tetragonal Ta4Mo5 (No. 139)
functional: r²SCAN
reflectance (450 nm): 58 %
reflectance (550 nm): 56 %
reflectance (633 nm): 60 %
reflectance (650 nm): 61 %

tetragonal BaRh2AsP (No. 107)
functional: r²SCAN
remark: metallic, and in good metals electrons carry most of the heat
electronic thermal conductivity by Wiedemann Franz at 300 K: 18 W/(m K)
bulk over shear modulus: 1.92
longitudinal sound speed: 4.54 km/s
transverse sound speed: 2.52 km/s
mean sound speed: 2.80 km/s
Debye temperature: 304 K
minimum lattice thermal conductivity: 0.71 W/(m K)

tetragonal Mn3Pt12In (No. 123)
functional: r²SCAN
formation energy: -0.49 eV/atom

monoclinic Li2Tl2USe4 (No. 12)
functional: r²SCAN+rVV10
other spins edge below the valence band top: 0.84 eV
other spins edge above the conduction band bottom: 0.83 eV

orthorhombic In2Ga2PAs3 (No. 35), P1 site ordering, fraction of unlike pairs = 67%
functional: r²SCAN
volume: 24.8 Å³/atom

monoclinic Sr2GaGeP (No. 11)
functional: HSE06 with spin–orbit coupling
undoped Seebeck coefficient (300 K): 231 μV/K
undoped Seebeck coefficient (600 K): 126 μV/K
undoped Seebeck coefficient (900 K): 90 μV/K

triclinic C14H11N3S2 (No. 2)
functional: r²SCAN+rVV10
bulk modulus: 15 GPa

Ga2TeSe4 (I4/m), +2% uniaxial strain along [001]
functional: GLLB-SC
hole mass (harmonic mean over directions): 1.471 m_e

orthorhombic PuSn2 (No. 65)
functional: HSE
remark: doubtful: it relaxed to a cell whose proportions differ from the given one's by over 8%
volume: 27.2 Å³/atom

triclinic CsNiHfS3 (No. 2)
functional: r²SCAN
energy above hull: 0.0 meV/atom
cohesive energy: 4.88 eV/atom
density: 5.29 g/cm³
formation energy with spin-orbit coupling: -1.453 eV/atom

CoSb3 skutterudite
functional: r²SCAN
specific heat at 300 K: 0.225 J/(g K)

Pt3S2Se4, two-dimensional crystal
functional: r²SCAN
ionization energy: 6.02 eV

AlInN2(010) [Pmc2_1] [wurtzite (10-10)]/Se(10-10) [P3_121] stack
functional: r²SCAN+rVV10
work of separation: 0.99 J/m²
shortest distance across: 1.81 Å
interface dipole: -0.34 eV

hexagonal Nb3As2S2 (No. 194), (0001)-oriented surface
functional: r²SCAN
surface energy: 0.07 J/m2

Ti5NbSb2 (P-4m2)
functional: r²SCAN
net spin moment (with spin-orbit coupling): 4.44 μB per formula unit

Cu3Au-type CrPt3
functional: rVV10
density of states within about 0.2 eV of the Fermi level: 1.287 states/eV per atom
mean Fermi velocity: 2.736 10⁵ m/s
spin polarisation near the Fermi level: 55.97 %
largest spin moment on one atom: 2.772 μB
experiment: ordered moment = 2.88 μB (for Cr, polarized neutron diffraction)

NiAs-type ScTe (P63/mmc), (20-21) surface
functional: r²SCAN
surface energy: 0.74 J/m2

monoclinic CaMg15Te8S8 (No. 5)
functional: HSEsol
calculated band gap: 3.29 eV

orthorhombic V4ZnGa3 (No. 53)
functional: r²SCAN
electrons per atom (filled shells, Ga 4p): 2.6
band centre from the Fermi level (filled shells, Ga 4p): -3.66 eV

monoclinic CrTiVSe4 (No. 8)
functional: r²SCAN
field gradient Vzz (Cr): 0.66 ×10²¹ V/m²
field gradient's asymmetry (Cr): 0.72
quadrupole coupling size (Cr): 2.40 MHz
highest NQR line (Cr): 1.30 MHz
field gradient Vzz (Ti): -4.53 ×10²¹ V/m²
field gradient's asymmetry (Ti): 0.46

C4H4N2 (Pnnm), (112) surface
functional: r²SCAN+rVV10
surface energy: 0.16 J/m2

tetragonal Ag2InAlSe4 (No. 82)
functional: HSE
calculated least direct gap: 1.61 eV
calculated band gap with spin-orbit coupling: 1.57 eV

D019 Mg3Y (No. 194), Mg_i^{0}, 24 atoms per supercell
functional: LDA
density of states within about 0.4 eV of the Fermi level: 0.615 states/eV per atom

trigonal CeAgMnF6 (No. 163)
functional: r²SCAN+U
mean Bader charge (Ag): 0.81 e
mean Bader charge (Ce): 2.34 e
mean Bader charge (Mn): 1.64 e
mean Bader charge (F): -0.80 e

C10H7BF2N2O2 (P-1)
functional: r²SCAN with spin–orbit coupling
r2SCAN gap with the coupling: 2.52 eV

tetragonal Tl2MnGeSe4 (No. 121)
functional: r²SCAN+rVV10
mean electron effective mass: 0.42 m_e

Zr6C3O2 (C2/m)
functional: r²SCAN
phonon-limited resistivity at 300 K: 30.2 μΩ cm

BaPtH4 (Immm)
functional: r²SCAN
remark: without LO-TO splitting
highest zone-center phonon frequency: 2126 cm-1

monoclinic NpGeBr6 (No. 12)
functional: r²SCAN+rVV10
electron mass within layers: 4.9 m_e
electron density of states mass: 9.3 m_e
effective density of conduction states at 300 K: 7.1e+20 per cm³
distance to the next conduction band of its spin: 0.05 eV
hole mass: 1.1 m_e
hole mass within layers: 0.79 m_e

orthorhombic WCr5 (No. 65)
functional: r²SCAN
plasma frequency: 3.20 eV
rms Fermi velocity: 5.42 ×10⁵ m/s
resistivity times mean free path: 27.4 ×10⁻¹⁶ Ω m²
lowest plasma frequency: 2.79 eV
highest plasma frequency: 3.45 eV
resistivity times mean free path along best axis: 23.4 ×10⁻¹⁶ Ω m²

hexagonal Mo2Te3Se (No. 187)
functional: r²SCAN+rVV10
field gradient Vzz (Se): -11.4 ×10²¹ V/m²
field gradient's asymmetry (Se): 0.00

Zr3NbRu2 (P4/mmm)
functional: r²SCAN
width of hyperbolic range: 0.00 eV
mean interband ε2 from 800 to 2500 nm: 40